LiAlS2 [I-42d, tetragonal] was studied in MS2, where its calculated minimum direct energy gap equals 4.060 eV.
3R-MoSe2 [R3m] was studied in HSE06+D3(BJ), where its calculated minimum direct energy gap equals 1.923 eV. Experiment gives MoSe2 (2H, P63/mmc) a smallest direct gap of 1.69 eV (single crystal, 77 K, A exciton series limit, E perpendicular to c, exciton absorption series).
Li2TlAsI6 [R-3, rhombohedral] (+2% uniaxial deformation along [0001], cell otherwise fixed) was studied in GW (G0W0 from PBE), where its calculated minimum direct energy gap equals 3.066 eV.
Within N12-SX, PbSnTe2 [P4/mmm, tetragonal] ((001) biaxial strain, ε∥ = -2.25%, ε⊥ = 0) is found to have a calculated minimum direct energy gap of 0.201 eV.
the Ag2SnS2Te(100) surface [Cmc2_1, orthorhombic] (film thickness 6.1 Å) was studied in LDA, where its calculated minimum direct energy gap equals 1.374 eV.
Within r²SCAN, LaLu2TaO7 [Cmcm, orthorhombic] (ε_biax = -0.75% in the (001) plane) is found to have a calculated minimum direct energy gap of 4.149 eV.
Within PBEsol, KLi2AsS4 [I-42m, tetragonal] is found to have a calculated minimum direct energy gap of 1.620 eV.
RbMgP [P4/nmm, tetragonal] was studied in HSE06, where its calculated minimum direct energy gap equals 2.377 eV.
Within r2SCAN50, alpha-CuGaO2 (ε_biax = -0.5% in the (10-10) plane) is found to have a calculated minimum direct energy gap of 7.760 eV. In experiments on CuGaO2 (Pna21), the optical gap is 1.47 eV (at an unstated temperature, by diffuse reflectance, on a powder).
Within HSE06, NaCuMgSnSe4 [I-4, tetragonal] is found to have a calculated minimum direct energy gap of 1.570 eV and a mh* (harmonic average over directions) of 0.704 m_e.
the Ba2CaSeO6(110) surface [Fm-3m, cubic] (film thickness 8.7 Å) was studied in HISS+SOC, where its calculated minimum direct energy gap equals 3.936 eV.
In3Al3As4P2 [Cm, monoclinic] (0.5 GPa) was studied in SCAN, where its calculated minimum direct energy gap equals 1.304 eV.
Within HSE06, HgPb3Se3Te [R3m, rhombohedral] (8 GPa) (remark: doubtful) is found to have a calculated minimum direct energy gap of 0.387 eV.
SnPtS2Se2 [C2/m] (-0.8% uniaxial strain along [001]) was studied in HSE06+D3(BJ), where its calculated minimum direct energy gap equals 1.758 eV, its strain-induced change in total energy equals 0.627 meV per atom and its uniaxial stress σ (positive in tension) equals -1.137 GPa.
WS2 [P-6m2, hexagonal] (1.5 GPa) was studied in LDA, where its calculated minimum direct energy gap equals 1.919 eV. In the lab, WS2 (phase not stated) at ambient pressure shows a smallest direct gap of 2.06 eV (77 K, A exciton transition energy, exciton binding not added).
Sn8TeS7 [Cm, monoclinic] was studied in HSE06, where its calculated minimum direct energy gap equals 1.312 eV.